{"compound": "MnCr(PO₄)₂", "space_group": "P2₁/m", "method": "r²SCAN+U", "E_above_hull [meV atom⁻¹]": 26, "calculated density [g/cm3]": 3.74}
{"compound": "Si₂₀BC₁₈N", "space_group": "Pmm2", "method": "r²SCAN", "ΔEf [eV/atom]": -0.30}
{"compound": "C₁₄H₆Br₂O₂", "space_group": "P-1", "system": "P = 4 GPa", "method": "rVV10", "maximum distance from C to its first-shell neighbors [Å]": 1.471, "change in cell volume [%]": -13.85}
{"compound": "CaMg₂N₂", "space_group": "P-3m1", "method": "r²SCAN", "vibrational Helmholtz free energy at 50 K [meV atom⁻¹]": 65, "vibrational Helmholtz free energy at 100 K [meV atom⁻¹]": 64, "vibrational Helmholtz free energy at 200 K [meV atom⁻¹]": 58, "vibrational Helmholtz free energy at 298 K [meV atom⁻¹]": 43, "vibrational Helmholtz free energy at 600 K [meV atom⁻¹]": -36, "vibrational Helmholtz free energy at 1000 K [meV atom⁻¹]": -198}
{"compound": "Mg₂ZrPd₈", "space_group": "C2/m", "method": "r²SCAN", "small-sphere absorption in water over the 400–700 nm range [μm²/μm³]": 13, "small-sphere absorption in water over the 700–1350 nm range [μm²/μm³]": 4.6}
{"compound": "PaOBr₃(10-1)/Sb₂S₃(101) stack", "method": "r²SCAN+rVV10", "work per unit area to separate the interface into two free surfaces [J m⁻²]": 0.161, "shortest interfacial contact distance [Å]": 3.29, "interface dipole barrier [eV]": -0.451}
{"compound": "HfS₂/MoSe₂ vdW heterojunction", "method": "HSE06 with r²SCAN's spin-orbit shift", "calculated band gap Eg of the bottom layer [eV]": 1.79, "calculated band gap Eg of the top layer [eV]": 2.01}
{"compound": "1212-type TlSr₂YCu₂O₇", "method": "r²SCAN", "calculated minimum vertical gap between the valence and conduction bands [eV]": 1.05, "calculated SOC-corrected band gap [eV]": 0.44}
{"compound": "amorphous Zr66Al22Ti12 oxide", "method": "r²SCAN+rVV10", "remark": "a learned potential made the glass; this method failed its lab check; its conductivities tend to be low", "kAF (T = 600 K) [W/(m·K)]": 1.26}
{"compound": "LiTaSiO₅", "space_group": "P2₁/c", "method": "r²SCAN", "B/G": 2.04, "speed of sound (longitudinal) [km s⁻¹]": 6.60, "shear-wave speed cs [km s⁻¹]": 3.59, "average acoustic velocity [km s⁻¹]": 4.01, "T_Debye [K]": 522, "minimum lattice contribution to the thermal conductivity [W/(m·K)]": 1.5}
{"compound": "ZrW₂Mo₅", "space_group": "I4/mmm", "system": "lattice parameters set to TaW₂Mo₅ values", "method": "PBEsol", "mean density of states in a window of roughly ±0.2 eV centred on EF [states/eV per atom]": 0.523}
{"compound": "CsRb2NpF8", "space_group": "I-4m2", "method": "r²SCAN", "E_above_hull [meV atom⁻¹]": 6, "atomisation energy per atom [eV/atom]": 4.51, "calculated density [g/cm3]": 4.76, "heat of formation with spin-orbit effects included [eV/atom]": -3.393}
{"compound": "Pb₆S₅", "space_group": "C2/m", "method": "MS-B86bl", "calculated energy band gap [eV]": 0.00}
{"compound": "HfTaV₄", "space_group": "F-43m", "method": "LDA", "mean density of states in a window of roughly ±0.2 eV centred on EF [states/eV per atom]": 1.642}
{"compound": "Hf4C3O", "space_group": "Cmmm", "method": "r²SCAN", "magnetic moment per atom [Bohr magnetons per atom]": 0.00}
{"compound": "La₂CeBr₆", "space_group": "C2/m", "method": "r²SCAN+rVV10", "average volume per atom [Å3/atom]": 33.1}
{"compound": "Ag₈BrCl", "space_group": "Amm2", "method": "r²SCAN", "average volume per atom [Å3/atom]": 20.8}
{"compound": "BeCdSn2P4", "space_group": "I-4", "method": "r²SCAN's bands fitted to HSE06's (with spin-orbit coupling)", "band gap used in the calculation (HSE06 with spin-orbit coupling) [eV]": 1.57}
{"compound": "Pd14SnSb", "space_group": "P4/mmm", "method": "r²SCAN", "average volume per atom [Å3/atom]": 15.5}
{"compound": "wurtzite GaN", "system": "beryllium-tin pair (Be_Ga–Sn_Ga)", "method": "HSE06", "binding energy (positive = bound) for Be_Ga′ + Sn_Ga• -> (Be_Ga-Sn_Ga)× [eV]": 0.56}
{"compound": "SrCu₂SiSe₂Te₂", "space_group": "C2", "system": "lattice parameters set to BaCu₂SiSe₂Te₂ values", "method": "PBEsol", "lowest zone-centre optic mode frequency (negative when imaginary) [cm^-1]": 42.63}
{"compound": "K₂Be₂Si₆O₁₅", "space_group": "Cmc2₁", "experiment": "volume = 13.21 Å³/atom (diffraction)", "method": "r²SCAN", "average volume per atom [Å3/atom]": 13.3}
{"compound": "SrPt2O6", "space_group": "P-31m", "system": "at 300 K", "method": "r²SCAN", "remark": "metallic, and in good metals electrons carry most of the heat; the lattice part leaves out scattering by electrons, so may be too high", "lattice component of thermal conductivity (κl) [W/(m·K)]": 7.3, "lattice contribution to thermal conductivity in the isotopically pure limit [W/(m·K)]": 7.3, "lattice thermal conductivity including grain-boundary scattering (100 nm grains) [W/(m·K)]": 5.2, "lattice heat diffusivity [mm²/s]": 3.2, "constant-volume heat capacity [MJ/(m³ K)]": 2.25, "heat-capacity-weighted relative anharmonic linewidth (% of phonon frequency)": 1.3}
{"compound": "Y₂C", "space_group": "P-3m1", "method": "r²SCAN", "maximum local magnetic moment [μB]": 0.07, "Js [T]": 0.00, "magnitude of the spin polarization at the Fermi level [%]": 0.00}
{"compound": "MnNi7As2", "space_group": "I4/mmm", "system": "(001) surface", "method": "r²SCAN", "surface energy γ [J m⁻²]": 1.41}
{"compound": "Mo₂Ag₂Cu", "space_group": "I4mm", "method": "HISS", "mean density of states in a window of roughly ±0.2 eV centred on EF [states/eV per atom]": 0.539}
{"compound": "Zn(NO₃)₂", "space_group": "R-3", "method": "HSE06+D3", "calculated energy band gap [eV]": 4.43}
{"compound": "Li₂NbVS₄", "space_group": "P-6m2", "method": "r²SCAN", "E_above_hull [meV atom⁻¹]": 18, "atomisation energy per atom [eV/atom]": 4.68, "calculated density [g/cm3]": 3.84}
{"compound": "KTP-type TlTiO(PO₄)", "method": "r²SCAN", "calculated slope of the minimum direct gap vs. ln(V/V0) [eV]": 3.94, "inverse volume compressibility [GPa]": 89.7}
{"compound": "WMnP2", "space_group": "P63/mmc", "method": "r²SCAN", "density of states at the Fermi level [per eV per atom]": 0.43}
{"compound": "Cs2TiSeS2", "space_group": "Cmcm", "method": "r²SCAN+rVV10 shifted to the HSE06 gap", "calculated absorption onset energy minus bandgap [eV]": 0.00, "direct-transition absorption onset at α = 10 × 10⁴ cm⁻¹ [eV]": 2.29, "α_dir(589 nm) [per μm]": 0.00, "ideal PCE at 0.5 μm absorber thickness (direct transitions only) [%]": 18.8}
{"compound": "ScTe", "space_group": "P6₃/mmc", "method": "r²SCAN, from the Fermi surface", "direction-averaged plasma frequency [eV]": 2.30}